Calculated properties

- Ba2HfOS3 (space group Immm): SevenNet-0 (machine-learned potential) Hill shear modulus 31.07 GPa, polycrystalline Young's modulus (Hill) 80.44 GPa, polycrystalline Poisson's ratio ν (Hill average) 0.294, polycrystalline longitudinal elastic wave velocity vl 4.408 km s⁻¹, speed of sound (shear waves, polycrystal) 2.379 km s⁻¹, elastic-constant Debye temperature TD 272.5 K
- YTlSSe (space group P-6m2): PET-MAD-S 1.6 (machine-learned potential) Hill shear modulus 24.54 GPa, polycrystalline Young's modulus (Hill) 61.67 GPa, C11 81.56 GPa, C12 25.24 GPa, C13 23.93 GPa, C33 71.94 GPa
- C28H26Sn2 (space group P-1): SevenNet-0+D3(BJ) (machine-learned potential) Hill shear modulus 3.38 GPa, polycrystalline Young's modulus (Hill) 9.08 GPa, polycrystalline Poisson's ratio ν (Hill average) 0.343
- Ti2Cr2C3N (space group R-3m): MACE-MPA-0 (machine-learned potential) Hill shear modulus 114.3 GPa, polycrystalline Young's modulus (Hill) 300.2 GPa, C11 454.6 GPa, C12 168.6 GPa, C13 177.5 GPa, C33 461.2 GPa
- Be6NiO8 (space group Fm-3m): PBEsol+U Hill shear modulus 140.9 GPa, polycrystalline Young's modulus (Hill) 348.6 GPa, C11 315.9 GPa, C12 173.6 GPa, C44 222.0 GPa, polycrystalline Poisson's ratio ν (Hill average) 0.237
- In5AlSb6 (space group R3): SevenNet-0 (machine-learned potential) Hill shear modulus 12.44 GPa, polycrystalline Young's modulus (Hill) 33.69 GPa, C11 55.79 GPa, C12 31.52 GPa, C13 27.74 GPa, C33 60.33 GPa
- InAlPSb (space group P3m1): PET-OMat-S (machine-learned potential) Hill shear modulus 21.40 GPa, polycrystalline Young's modulus (Hill) 55.96 GPa, C11 71.76 GPa, C12 32.12 GPa, C13 32.84 GPa, C33 102.7 GPa
- V5Co (space group Cmmm): PET-OMat-S (machine-learned potential) Hill shear modulus 51.99 GPa, polycrystalline Young's modulus (Hill) 142.9 GPa, polycrystalline Poisson's ratio ν (Hill average) 0.374, polycrystalline longitudinal elastic wave velocity vl 6.173 km s⁻¹, speed of sound (shear waves, polycrystal) 2.769 km s⁻¹, elastic-constant Debye temperature TD 397.6 K
- Ir7Ga (space group Fm-3m): SevenNet-0 (machine-learned potential) Hill shear modulus 62.90 GPa, polycrystalline Young's modulus (Hill) 176.3 GPa, C11 353.6 GPa, C12 271.7 GPa, C44 83.89 GPa, polycrystalline Poisson's ratio ν (Hill average) 0.402
- GaAl5SbAs5 (space group P3m1): PBEsol Hill shear modulus 36.43 GPa, polycrystalline Young's modulus (Hill) 92.61 GPa, C11 120.8 GPa, C12 45.61 GPa, C13 33.00 GPa
- Cr3FeCo4 (space group P2/m): MEAM (force field) Hill shear modulus 45.54 GPa, polycrystalline Young's modulus (Hill) 126.5 GPa, highest Γ-point phonon frequency of the simulation cell 269.1 cm^-1, configurational energy (Fmm2 ordering taken as zero) 2.662 meV per atom, polycrystalline Poisson's ratio ν (Hill average) 0.389, polycrystalline longitudinal elastic wave velocity vl 5.530 km s⁻¹
- BeZn5S3Te3 (space group P3m1): PBEsol Hill shear modulus 29.52 GPa, polycrystalline Young's modulus (Hill) 76.47 GPa, C11 103.1 GPa, C12 42.50 GPa, C13 34.76 GPa
- Cd2HgZnTe4 (space group Cm): PET-OMat-S (machine-learned potential) Hill shear modulus 14.67 GPa, polycrystalline Young's modulus (Hill) 38.71 GPa, polycrystalline Poisson's ratio ν (Hill average) 0.319, polycrystalline longitudinal elastic wave velocity vl 3.038 km s⁻¹, speed of sound (shear waves, polycrystal) 1.565 km s⁻¹, elastic-constant Debye temperature TD 160.0 K
- Mg2SnZnO4 (space group P2/m): MACE-MPA-0 (machine-learned potential) (remark: doubtful: the cell is unstable against strain in DFT) Hill shear modulus 39.08 GPa, polycrystalline Young's modulus (Hill) 104.4 GPa, polycrystalline Poisson's ratio ν (Hill average) 0.335, polycrystalline longitudinal elastic wave velocity vl 5.476 km s⁻¹, speed of sound (shear waves, polycrystal) 2.727 km s⁻¹, elastic-constant Debye temperature TD 401.1 K
- rubidium bromide (space group R3m): PET-OMAD-S+D3(BJ) (machine-learned potential) Hill shear modulus 6.11 GPa, polycrystalline Young's modulus (Hill) 16.20 GPa, polycrystalline Poisson's ratio ν (Hill average) 0.327, polycrystalline longitudinal elastic wave velocity vl 2.550 km s⁻¹, speed of sound (shear waves, polycrystal) 1.293 km s⁻¹, elastic-constant Debye temperature TD 128.8 K; vs measured: RbBr (B1, Fm-3m): transverse speed of sound = 1.37 km/s (polycrystal); RbBr (Fm-3m): shear modulus = 6.5 GPa (polycrystal, 298 K), longitudinal speed of sound = 2.591 km/s (isotropic speed); RbBr (NaCl structure, Fm-3m): Young's modulus = 16.71 GPa (polycrystal, 298 K, Voigt-Reuss-Hill average of single-crystal constants, from single-crystal elastic constants), Debye temperature = 136 K (298 K, from elastic constants, from room-temperature elastic constants); RbBr (rock salt, Fm-3m): Poisson's ratio = 0.297 (single crystal, 300 K, Hill average of measured single-crystal constants, ultrasonic pulse)
- L10 NiPd: PET-OMat-S (machine-learned potential) Hill shear modulus 65.74 GPa, polycrystalline Young's modulus (Hill) 175.3 GPa, C11 267.1 GPa, C12 106.7 GPa, C13 154.4 GPa, C33 211.2 GPa
- Hf2Nb3Pt (space group R-3m): PET-OMAD-S (machine-learned potential) Hill shear modulus 53.06 GPa, polycrystalline Young's modulus (Hill) 143.2 GPa, C11 217.8 GPa, C12 125.7 GPa, C13 118.4 GPa, C33 264.9 GPa
- PtAg3 (space group P6_3/mmc): EAM (force field) Hill shear modulus 42.04 GPa, polycrystalline Young's modulus (Hill) 114.4 GPa, C11 203.8 GPa, C12 117.4 GPa, C13 88.10 GPa, C33 232.9 GPa
- LaPdSn4 (space group Cmcm): PET-OMAD-S (machine-learned potential) Hill shear modulus 25.38 GPa, polycrystalline Young's modulus (Hill) 67.68 GPa, polycrystalline Poisson's ratio ν (Hill average) 0.333, polycrystalline longitudinal elastic wave velocity vl 3.548 km s⁻¹, speed of sound (shear waves, polycrystal) 1.774 km s⁻¹, elastic-constant Debye temperature TD 203.4 K
- GaAl2N2As (space group P21): PBEsol Hill shear modulus 73.39 GPa, polycrystalline Young's modulus (Hill) 187.3 GPa, polycrystalline Poisson's ratio ν (Hill average) 0.276, estimated Vickers hardness (empirical correlation) 11.08 GPa, polycrystalline longitudinal elastic wave velocity vl 7.219 km s⁻¹
- Cu4InSn (space group F-43m): PET-MAD-S 1.6 (machine-learned potential) Hill shear modulus 30.20 GPa, polycrystalline Young's modulus (Hill) 82.01 GPa, C11 120.0 GPa, C12 84.33 GPa, C44 42.96 GPa, polycrystalline Poisson's ratio ν (Hill average) 0.358
- SrPb2O2Cl2 (space group C2/m): rVV10 Hill shear modulus 12.61 GPa, polycrystalline Young's modulus (Hill) 33.06 GPa, polycrystalline Poisson's ratio ν (Hill average) 0.311
- RbScSe2 (space group P-3m1): PET-OMAD-S (machine-learned potential) Hill shear modulus 23.67 GPa, polycrystalline Young's modulus (Hill) 59.58 GPa, C11 70.89 GPa, C12 25.23 GPa, C13 21.92 GPa, C33 91.51 GPa
- BaSrF4 (space group P4/mmm): SevenNet-l3i5 (machine-learned potential) Hill shear modulus 28.79 GPa, polycrystalline Young's modulus (Hill) 74.93 GPa, C11 99.03 GPa, C12 43.70 GPa, C13 42.86 GPa, C33 109.0 GPa